DFT results

In the lab, LiBSiO4 (I-4) shows a volume of 9.29 Å³/atom (diffraction). According to PET-OMAD-S (machine-learned potential), LiBSiO4 (I-4) has a mean atomic volume of 9 Å³ per atom.
According to r²SCAN, NbRhB (Pnma) has a mean atomic volume of 12 Å³ per atom.